Simulation summary

Q: What does CHGNet 0.3.0 (machine-learned potential) give for rock-salt ScN in Fm-3m (-2.4% biaxial strain in the (001) plane)?
A: The energy relative to the unstrained cell is 10.62 meV/atom and the mean in-plane stress, positive in tension is -6.554 GPa.

Q: What does G0W0 from r²SCAN give for orthorhombic IrTe₂Cl in Pca2₁ (start: r²SCAN)?
A: The least direct gap by G0W0 from r2SCAN is 1.90 eV and the excess of the least direct gap over the band gap by G0W0 from r2SCAN is 0.02 eV.

Q: What does r²SCAN+rVV10 give for hexagonal PaRbS₃ in P6₃/mmc?
A: The density is 4.45 g/cm³ and the cohesive energy is 5.15 eV/atom.

Q: What does r²SCAN+rVV10+SOC give for trigonal AlWN₂ in P3m1?
A: The volume is 11 Å³ per atom.

Q: What does r²SCAN+rVV10 give for monoclinic KB₅O₉H₂ in P2₁/c?
A: The density is 2.29 g/cm³, the energy above competing phases is -2 meV/atom and the cohesive energy is 6.05 eV/atom.

Task: estimate the r²SCAN result for tetragonal Tl₅Pd₁₁ in I4/mmm.
Answer: formation energy -0.2 eV per atom

Q: What does GGA-PBEsol give for rhombohedral InScN₂ in R3̄m (+2.4% isotropic strain within the (101̄0) plane)?
A: The bulk modulus is 166 GPa.

Task: estimate the GGA-PBEsol result for tetragonal lithium thiogallate (LiGaS₂) in I4̄2d.
Answer: magnetic moment 0.0 μB per atom

Task: estimate the r²SCAN+rVV10 result for rhombohedral SnCd₃Cu₂Pd₂ in R3̄m.
Answer: formation energy -0.2 eV per atom

Q: What does GGA-PBEsol give for KSnP in P63/mmc (on the lattice of KZnP)?
A: The theoretical band gap is 0.0 eV.

When NbKS2 (P63/mmc) is measured, the volume is 19.65 Å³/atom (diffraction).
Q: What does HSEsol give for hexagonal NbKS₂ in P6̄m2?
A: The volume is 19 Å³ per atom.

Measurements on Sn (α (gray tin), Fd-3m) find a band gap of 0.0 eV (zero-gap).
Q: What does r²SCAN give for Sn in C2221?
A: The theoretical least direct gap is 0.68 eV.

Q: What does r²SCAN0 give for CsLiSO4 in P31c?
A: The formation energy is -2.1 eV per atom.

Task: estimate the GGA-PBEsol result for tetragonal NbSiC₂ in P4̄m2.
Answer: elastic Debye temperature 460.8 K

Q: What does GGA-PBEsol give for orthorhombic Sn₂La in Cmmm?
A: The density is 7.49 g/cm³ and the states at Fermi level is 0.53 per eV per atom.

Task: estimate the r²SCAN+U result for FeTa2MoO8 in Imm2.
Answer: formation energy -2.6 eV per atom

In experiments on HgS (P3121), the highest zone-centre phonon is 342 cm⁻¹ (Raman and infrared spectroscopy).
Task: estimate the r²SCAN+rVV10 result for cinnabar (mercury sulfide) (remark: without LO-TO splitting).
Answer: highest zone-center phonon 339 cm⁻¹

Q: What does GGA-PBEsol give for trigonal Zn₂HgS₃ in P3m1 (remark: doubtful)?
A: The mean electronic relative permittivity is 7.794 and the long-wavelength refractive index (mean over directions) is 2.792.

Task: estimate the r²SCAN result for orthorhombic RhNb₃ in Cmmm.
Answer: density 9.36 g/cm³, energy above competing phases 128 meV/atom, cohesive energy 6.37 eV/atom and states at Fermi level 1.08 per eV per atom

Task: estimate the r²SCAN result for rhombohedral NaP₃ in R3̄m (remark: doubtful: it relaxed to a cell whose proportions differ from the given one's by over 8%).
Answer: theoretical smallest direct gap 1.632 eV

Task: estimate the PBE+D3(BJ) result for a 2D form of rhombohedral GaInSe₂ in R3m (4 monolayers).
Answer: cleavage energy 0.3 J/m²

Q: What does r²SCAN give for tetragonal Ti₂NiRh in P4/mmm?
A: The density of states within about 0.2 eV of the Fermi level is 1.049 states/eV per atom and the mean Fermi velocity is 2.825 10⁵ m/s.

Q: What does GGA-PBEsol give for tetragonal LiSbHf₂O₆ in I4̄2m (under 8 GPa)?
A: The hole mass (harmonic mean over directions) is 1.123 m_e.

Task: estimate the GGA-PBEsol result for trigonal MoMgSr₂N₄ in P3₁21.
Answer: density 4.45 g/cm³